r²SCAN gives Na3HCl2 (P-3m1) an atomic volume of 19.7 Å³/atom.
HISS predicts that In2SeMoO8 (Cmmm) has an atomic volume of 11.2 Å³/atom.
r²SCAN gives CeCu2Sn2 (P4/nmm) an atomic volume of 21.1 Å³/atom.
MACE-MPA-0 (machine-learned potential) gives Hf2CSb (P6_3/mmc) an atomic volume of 17.3 Å³/atom.
PET-OMat-S (machine-learned potential) gives Fe6BSi2 (P-62m) ((0001)-plane biaxial strain: +1.5%) an atomic volume of 10.8 Å³/atom.
r²SCAN predicts that VMnNi2 (I4/mmm) has an atomic volume of 11.7 Å³/atom.
PET-OMat-S (machine-learned potential) gives FeCuO3 (R-3) an atomic volume of 10.2 Å³/atom.
PET-OMat-S (machine-learned potential) predicts that SnGeSi4 (P3m1) has an atomic volume of 23.3 Å³/atom.
r²SCAN gives Zr7MnCo12ZnInSn6 (F-43m) an atomic volume of 16.3 Å³/atom.
r²SCAN predicts that GaSi3C3N (Pm) has an atomic volume of 10.5 Å³/atom.
r2SCAN+U gives InCrF5 (Immm) an atomic volume of 15.2 Å³/atom.
HSE06 gives BaYSe2Cl (P4/mmm) an atomic volume of 31.3 Å³/atom.
PBEsol predicts that LiInS2 (R-3m) has an atomic volume of 18.3 Å³/atom. When LiInS2 (Pna21) is measured, the volume is 22.43 Å³/atom (diffraction).
r²SCAN gives Re3B4 (P6_3/mmc) an atomic volume of 9.9 Å³/atom.
r2SCANh predicts that Mn2TiO4 (P4_322) has an atomic volume of 11.5 Å³/atom. Experiment gives it a volume of 11.64 Å³/atom (diffraction).
HSE06 gives TiPt5P (P4/mmm) an atomic volume of 15.0 Å³/atom.
PBEsol predicts that V2Ru3Sb (P-3m1) has an atomic volume of 14.2 Å³/atom.
PET-OMat-S+D3(BJ) (machine-learned potential) predicts that GaCl (Cmcm) (ε_[001] = +0.8%, uniaxial) (remark: doubtful: it relaxed to a cell whose proportions differ from the given one's by over 8%) has an atomic volume of 26.5 Å³/atom.
r2SCAN+rVV10 predicts that HgZnSeS (R3m) has an atomic volume of 23.9 Å³/atom.
rVV10 predicts that CdSnO2 (Imma) has an atomic volume of 17.9 Å³/atom.
PBEsol predicts that Ga2STe2 (Imm2) (pressurized to 4 GPa) has an atomic volume of 25.0 Å³/atom.
HSE06 predicts that beta-HfMo2O8 (C2/c) (ε_[100] = +1.5%, uniaxial) has an atomic volume of 13.0 Å³/atom.
r2SCAN+D4 predicts that Bi3AsTe3 (P2_1/m) has an atomic volume of 32.7 Å³/atom.
r²SCAN gives ZnAl2SiN4 (Pmn2_1) an atomic volume of 10.3 Å³/atom.
PBEsol predicts that ScCo3Al2 (P-3m1) has an atomic volume of 12.3 Å³/atom.
rVV10 predicts that Hf2Zr2VSe10 (C2/m) has an atomic volume of 24.8 Å³/atom.
r²SCAN gives Ta2W3Si10 (C2/m) an atomic volume of 13.8 Å³/atom.
r2SCAN+rVV10 gives ZrGeTe3 (Pnma) an atomic volume of 31.8 Å³/atom.
r²SCAN gives La2Gd4O9 (C2/m) an atomic volume of 15.3 Å³/atom.
r2SCAN+rVV10 predicts that NaHgSb (P6_3mc) has an atomic volume of 25.6 Å³/atom.
r²SCAN predicts that ZrNb3Ga2C2 (P3m1) has an atomic volume of 15.0 Å³/atom.
r²SCAN predicts that Pd2TiIn (Fm-3m) has an atomic volume of 16.4 Å³/atom.